First-principles data

[r²SCAN] monoclinic ZrO₂ (space group P2₁/c, no. 14): compression modulus = 189 GPa [measured: bulk modulus = 210 GPa (ZrO2 type, 7-coordinated)]
[PBEsol] hexagonal Mg₅Si (space group P-62m, no. 189): compression modulus = 44 GPa
[r²SCAN+rVV10] tetragonal TiTe₄ (space group P4/mcc, no. 124): compression modulus = 34 GPa
[r²SCAN] tetragonal W₅Mo₃ (space group P4/mmm, no. 123): compression modulus = 303 GPa
[r²SCAN] cubic RuTeSe (space group P2₁3, no. 198): compression modulus = 131 GPa
[PBEsol] rhombohedral Ba₂PdGa (space group R3m, no. 160): compression modulus = 17 GPa
[r²SCAN] NbVCo2 (space group P4/mmm): compression modulus = 199 GPa
[r²SCAN] Fe2P (space group P-62m): compression modulus = 226 GPa [measured: bulk modulus = 165 GPa (powder)]
[r²SCAN] orthorhombic B₃AsO₆ (space group P2₁2₁2₁, no. 19): compression modulus = 9 GPa
[r²SCAN+rVV10] orthorhombic PS₂F (space group Pnna, no. 52): compression modulus = 18 GPa
[GFN1-xTB (tight binding)] Al5P4Sb (space group I-4): compression modulus = 68 GPa
[r²SCAN+rVV10] perovskite-type YRh₃B: compression modulus = 199 GPa
[r²SCAN] monoclinic Hf₂ZrNbN₄ (space group P2/m, no. 10): compression modulus = 279 GPa
[r²SCAN] Ca2MgPt3 (space group R-3m): compression modulus = 108 GPa
[r²SCAN] rhombohedral Ca₃Ni₆PdB₂ (space group R-3m, no. 166): compression modulus = 114 GPa
[r²SCAN+rVV10] PbI2 (space group I41/amd): compression modulus = 16 GPa [measured: PbI2 (CdI2 type, P-3m1): bulk modulus = 15.44 GPa (298 K, adiabatic, Hill average of single-crystal elastic constants, Brillouin scattering)]